Task: estimate the SevenNet-0 (machine-learned potential) result for NbO (niobium monoxide) (Pm-3m, no. 221).
Answer: atomic volume 12.9 Å³ per atom
Experiment gives it a volume of 12.44 Å³/atom (diffraction).

Task: estimate the r²SCAN result for Cs4IF3 (Pm-3m, no. 221).
Answer: atomic volume 39.6 Å³ per atom

Task: estimate the r2SCAN+rVV10 result for the cesium rubidium silver chloride CsRbAgCl4 (Cmcm, no. 63).
Answer: atomic volume 30.2 Å³ per atom

Task: estimate the r²SCAN result for the copper thallium aluminum selenide Cu2TlAlSe4 (Fmm2, no. 42).
Answer: atomic volume 23.6 Å³ per atom

Q: What does HSE give for YCr(BO3)2 (R-3, no. 148)?
A: The atomic volume is 10.2 Å³ per atom.

Task: estimate the r²SCAN result for Ca4Pt2FeNiN2 (I4/mmm, no. 139).
Answer: atomic volume 17.5 Å³ per atom

Q: What does r2SCAN+D3(BJ) give for KRuOCl4 (C2/m, no. 12)?
A: The atomic volume is 21.6 Å³ per atom.

Q: What does r²SCAN give for the aluminum technetium oxide AlTc3O12 (R3c, no. 161)?
A: The atomic volume is 16.8 Å³ per atom.

Task: estimate the EAM (force field) result for PtAu8Ag6 intermetallic (R-3, no. 148).
Answer: atomic volume 17.1 Å³ per atom

Task: estimate the GGA-PBEsol result for YFeGa intermetallic (P4/nmm, no. 129) (ε_biax = +1% in the (110) plane).
Answer: atomic volume 18.6 Å³ per atom

Q: What does r2SCAN+rVV10 give for the lanthanum zinc nitride La3ZnN (Pnma, no. 62)?
A: The atomic volume is 25.5 Å³ per atom.

Q: What does r2SCAN+rVV10 give for InGaBr4 (P2/c)?
A: The atomic volume is 33.1 Å³ per atom.